DFT results

Compound	Symmetry	System	Functional	Result	experiment
AgAu2Sn2	Immm	-	DFT-r2SCAN	main component V_zz of the EFG tensor at Ag 6.88 ×10²¹ V/m²; main component V_zz of the EFG tensor at Sn 3.76 ×10²¹ V/m²; (V_xx − V_yy)/V_zz at the Sn site 0.45	-
Tl2BaPbCl6	P21/c	-	r2SCAN+rVV10	VBM-referenced center of mass of the occupied Pb 6s partial DOS -5.66 eV; Pb 6p electron count per atom (filled states) 1.2; Cl 3p electron count per atom (filled states) 5.6; VBM-referenced center of mass of the occupied Cl 3p partial DOS -1.61 eV	-
CeY3N4	P2/c	-	DFT-r2SCAN	total magnetic moment per atom 0.00 μ_B/atom	-
V4WRu3	Pmmm	-	DFT-r2SCAN	abs(m_spin) on W (SOC) 0.15 Bohr magnetons; total spin moment M_spin with spin–orbit coupling (SOC) 1.31 μB per formula unit	-
BaIrSnO6	P312	at the lattice parameters of BaIrGeO6	DFT-HSE06	lowest optical phonon frequency at Γ (imaginary shown as negative) 97.97 cm⁻¹	-
ZnCdCl4	P2221	-	DFT-HSE06	theoretical energy gap 4.97 eV	-
Li4Pr3Ge4	Immm	-	DFT-r2SCAN	C11 131 GPa; C12 41.5 GPa; C13 25.6 GPa; C22 97.3 GPa; C23 21.0 GPa; C33 142 GPa	-
K2Ga2As3	P21/c	under uniaxial strain of +0.75% in the [100] direction	DFT-r2SCAN	mean atomic volume 26.3 Å³/atom	unstrained K2Ga2As3 (P21/c): volume = 25.95 Å³/atom (diffraction)
SrLa2SnN4	Cmcm	-	DFT-r2SCAN	B/G 2.37; P-wave velocity V_P 5.08 km/s; v_t 2.64 km/s; mean acoustic wave velocity 2.96 km/s; T_D 334 K; lower limit of lattice thermal conductivity 0.83 W/(m·K)	-
BiNiIn2O6	R3	evaluated at temperature T = 300 K	r2SCAN+U	force from third-order IFCs as % of that from second-order IFCs at classical thermal displacements 18; 4ph percentage of the scattering rate of heat-carrying modes 4; wave-like tunneling share of κ_L in percent 10	-
Ti4V2Ga2Ge4C3	C2/c	(001) facet	RPBE	DFT (RPBE) adsorption energy for O* 0.41 eV	-
Sc2Ag4In3	P-3m1	-	DFT-r2SCAN	main component V_zz of the EFG tensor at Sc -0.28 ×10²¹ V/m²; (V_xx − V_yy)/V_zz at the Sc site 0.00; magnitude of e²qQ/h at the Sc site 1.50 MHz; highest nuclear quadrupole resonance frequency of scandium 0.321 MHz	-
RbKTe	F-43m	-	r2SCAN+rVV10	E_hull 36 meV per atom; E_coh per atom 2.61 eV per atom; mass density 2.92 g/cm^3; formation enthalpy with spin-orbit coupling -1.184 eV per atom	-
Rb3RhCl7	P4/mbm	-	r2SCAN+rVV10	E_hull 44 meV per atom; E_coh per atom 3.22 eV per atom; mass density 3.23 g/cm^3	-
RuOF2	P21/c	-	DFT-r2SCAN	formation energy per atom -1.60 eV per atom	-
TbCo6Ge6	P6/mmm	-	DFT-r2SCAN	mean atomic volume 13.4 Å³/atom	-